Calculated properties

Task: estimate the HSE06+BSE result for tetragonal SnO2 in I-42d.
Answer: binding energy of the lowest direct exciton 1.154 eV, energy of the lowest bright exciton 3.028 eV and refractive index at 589 nm with excitons 1.884
In the lab, SnO2 (P42/mnm) shows an exciton binding of 0.03 eV (from the exciton spectra) and a refractive index of 2.04.

Task: estimate the HSE12s+SOC result for monoclinic NaLa2TaO6 in P21/c.
Answer: volume 13.8 Å³/atom

Task: estimate the r²SCAN result for orthorhombic Y4Pd3Si in Pmm2.
Answer: energy of formation -0.89 eV/atom

Task: estimate the r²SCAN result for orthorhombic VCr2 in Cmcm.
Answer: resistivity times mean free path along worst axis 22.2 ×10⁻¹⁶ Ω m²

Task: estimate the MS-PBEl result for cubic InS in F-43m (external pressure of 1.5 GPa).
Answer: volume 30.3 Å³/atom
Experimentally, InS (Pnnm) at ambient pressure has a volume of 23.29 Å³/atom (diffraction).

Q: What does r2SCAN+rVV10 give for Pd (001) on anatase-type TiO2 (101) (remark: this method failed a lab check: a work of adhesion's change between two substrates)?
A: The work of separation is 1.05 J/m², the work of adhesion (at most twice the metal's surface energy) is 1.05 J/m² and the contact angle is 120 degrees.

Task: estimate the r²SCAN result for Pd3Pt4Au2 in P3m1.
Answer: net spin moment (with spin-orbit coupling) 0.96 μB per formula unit

Task: estimate the r²SCAN result for tetragonal Ca2Ga2Al5 in P4/mmm.
Answer: colour CIELAB (L*) 86, colour CIELAB (a*) -2, colour CIELAB (b*) 0.00 and colour CIELAB (C*) 2

Q: What does r2SCAN with spin–orbit coupling give for PbHF3 in P21/m?
A: The valence spin splitting is 0.00 meV, the valence spin splitting coefficient α is 0.00 eV Å, the conduction spin splitting is 0.00 meV and the conduction spin splitting coefficient α is 0.00 eV Å.

Task: estimate the r²SCAN result for TaON in I41md (at 600 K).
Answer: lattice thermal conductivity (a) 7.3 W/(m K), lattice thermal conductivity (b) 7.3 W/(m K) and lattice thermal conductivity (c) 3.1 W/(m K)

Q: What does r²SCAN give for a (10-11) slab of hexagonal La2RhAl3 in P63/mmc (outermost layer a half-occupied layer of Rh, subsurface 2 Al)?
A: The outer atoms move out from slab middle (Rh) is -0.51 Å.

Task: estimate the r²SCAN result for orthorhombic ZrTiRh2 in Cmcm.
Answer: bulk modulus 184 GPa

Task: estimate the r2SCAN+rVV10 result for P63/mmc Nb4AlC3(0001) on Fm-3m NbN(100).
Answer: work of separation 3.03 J/m², shortest distance across 2.16 Å and contact potential 1.36 eV

Task: estimate the WC result for hexagonal close-packed Rb (remark: doubtful: it includes the strain energy of another functional's geometry).
Answer: energy relative to the bcc structure 1.46 meV/atom

Q: What does r2SCAN+rVV10 give for rhombohedral Pb2SbAt in R-3m?
A: The states at the Fermi level is 0.007 per eV per atom.

Q: What does r²SCAN give for tetragonal ScPd5As in P4/mmm?
A: The elastic constant C33 is 235.6 GPa, the elastic constant C44 is 66.45 GPa, the Poisson's ratio (Hill average) is 0.331, the longitudinal speed of sound in a polycrystal is 4.989 km/s, the transverse speed of sound in a polycrystal is 2.508 km/s and the elastic Debye temperature is 332.1 K.